DFT results

Task: estimate the r2SCAN+SOC result for ordered Sn0.5Ge0.5C2 (P3m1).
Answer: near-Fermi-level density of states (DOS, window half-width ≈ 0.4 eV) 0.214 states/eV per atom

Task: estimate the r2SCAN result for a random solid solution of Ag0.75Cu0.25GaSe2 (I-42d).
Answer: ΔH_mix 7.1 meV atom⁻¹, regular-solution interaction parameter 0.152 eV per shared site, calculated density 5.59 g/cm³ and unit-cell volume increase over the Vegard value -0.1 %

Task: estimate the r2SCAN result for gold gallium sulfide (AuGaS2) (R-3m) (at 300 kelvin).
Answer: percentage ratio of third-order to harmonic forces under classical thermal sampling 17, percent 4-phonon contribution to τ⁻¹ of heat-carrying phonons 16 and tunnelling contribution as a percentage of thermal conductivity 2

Task: estimate the r2SCAN+rVV10 result for potassium sodium silver selenide (KNaAg2Se2) (P-3m1).
Answer: calculated energy gap 0.49 eV

Q: What does r2SCAN+rVV10 give for C32H40N2S2 (P-1)?
A: The average volume per atom is 8.7 Å³ per atom.
Experimentally, C32H40N2S2 (P-1) has a volume of 9.28 Å³/atom (100 K, diffraction).

Q: What does r2SCAN+U+rVV10 give for iron palladium chloride (FePdCl5) (C2/c)?
A: The valence band DOS mass is 4.3 mₑ, the effective density of states at the valence band edge at room temperature is 2.2e+20 cm^-3 and the energy separation to the next valence band of the same spin is 0.02 eV.

Task: estimate the r2SCAN result for Ba2Mg(BO3)2 (R-3m) (at 600 kelvin).
Answer: median mean free path (MFP) of heat-conducting phonons 3.1 nm, v_median of heat-carrying phonons 2.4 km s⁻¹ and τ_median of heat-conducting phonons 1.3 ps

Q: What does PET-OMat-S (machine-learned potential) give for SnGe2N4 (Imma)?
A: The bulk modulus K is 184 GPa.

Q: What does r2SCAN give for LiBaAsF6 (P312)?
A: The E above hull is 132 meV atom⁻¹, the cohesive energy is 4.29 eV atom⁻¹ and the calculated density is 3.91 g/cm³.

Task: estimate the r2SCAN+rVV10 result for Cs3Rb2NpS6 (C2/m).
Answer: ΔHf -1.32 eV atom⁻¹

Task: estimate the HSE06 result for rhodium ruthenium fluoride (RhRuF6) (P312).
Answer: calculated energy gap 2.50 eV

Q: What does r2SCAN give for the Zr-Co-Al-Sn compound Zr3CoAl3Sn2 (P-62m)?
A: The magnitude of CQ(Co) is 12.4 MHz, the highest-frequency Co NQR line is 2.66 MHz, the aluminum electric field gradient (Vzz) is -2.38 ×10²¹ V/m², the ηQ(Al) is 0.67, the magnitude of CQ(Al) is 8.44 MHz and the highest-frequency Al NQR line is 2.36 MHz.

Q: What does r2SCAN+rVV10 give for CsSbSe2(100) surface (P21/c) (Sb-terminated, with Se beneath)?
A: The surface formation energy is 0.21 J/m².

Q: What does HISS give for Ga2S2Se (Imm2)?
A: The calculated energy gap is 2.11 eV.

Q: What does r2SCAN+rVV10 give for GdAt2Cl (C2/m)?
A: The average volume per atom is 43.0 Å³ per atom.

Q: What does MS-PBEl give for the Mo-Rh compound MoRh2 (Immm)?
A: The ΔHf is -0.18 eV atom⁻¹.

Task: estimate the r2SCAN result for NaZr2(PO4)3 (R-3c).
Answer: ΔHf -2.95 eV atom⁻¹

Q: What does r2SCAN give for cadmium tantalum oxide (Cd4Ta2O9) (P-3c1)?
A: The bulk modulus K is 152 GPa.

Task: estimate the HSE06 result for C26H16N8O2 (P-1).
Answer: calculated minimum direct band gap 0.92 eV and calculated Eg^SOC 0.86 eV

Q: What does HSE06 give for Fr2HgPo2 (C2/m)?
A: The calculated energy gap is 1.50 eV.

Task: estimate the HSE06 result for the (111) surface plane of lanthanum indium nitride (La6In2N) (Fm-3m) (film thickness 17.5 Å).
Answer: near-Fermi-level density of states (DOS, window half-width ≈ 0.2 eV) 0.668 states/eV per atom

Q: What does r2SCAN give for the V-Cr-Pd compound VCrPd14 (P4/mmm)?
A: The average volume per atom is 14.7 Å³ per atom.

Task: estimate the r2SCAN result for Ag2HgSiS4(120) surface (Pmn21) (Ag-terminated, with S, Hg (out of HgS), S (out of HgS) and S beneath).
Answer: outward relaxation of surface Ag atoms relative to the slab center -0.54 angstrom

Task: estimate the HSE06 result for HgIn3Ge3SbO14 (R-3m).
Answer: calculated minimum direct band gap 2.30 eV and calculated Eg^SOC 2.11 eV

Q: What does TASK give for Cs2Mg2Au2SeS3 (Cm)?
A: The calculated energy gap is 3.60 eV.

Q: What does r2SCAN+D4 give for K2MgH3F (Immm)?
A: The average volume per atom is 15.3 Å³ per atom.

Q: What does r2SCAN+U give for LuWO4 (Cmmm)?
A: The net magnetization is 0.00 μB/atom.

Q: What does r2SCAN give for Sc2InC (R-3m)?
A: The calculated density is 4.857 g/cm³, the mean nearest-neighbour distance is 2.524 angstrom, the a is 3.345 angstrom, the cell length c is 22.95 angstrom and the average nearest-neighbor distance at the 6-coordinate C site is 2.286 angstrom.

Q: What does r2SCAN give for Ta8W (I4/mmm)?
A: The ΔHf is -0.02 eV atom⁻¹.

Q: What does r2SCAN with HSE06 band edges give for B vacancy in BaBiBS4 (C2/m)?
A: The charge-state transition level (3−/−) referenced to the VBM is 1.79 eV and the charge-state transition level (3−/−) under the CBM is 1.00 eV.

Q: What does r2SCAN+rVV10 give for a tungsten disilicide (001) (I4/mmm)/zinc aluminum telluride (100) (I-4) junction?
A: The shortest film–substrate distance is 2.51 angstrom and the interface dipole potential step ΔV is -0.338 eV.

Q: What does r2SCAN give for the Mn-Co-Rh compound Mn4Co3Rh (I4/mmm)?
A: The shear modulus G is 102 GPa, the Young's modulus E is 261 GPa, the Poisson's coefficient ν is 0.28, the calculated density is 8.56 g/cm³, the bulk modulus B is 195 GPa and the universal anisotropy factor AU is 0.39.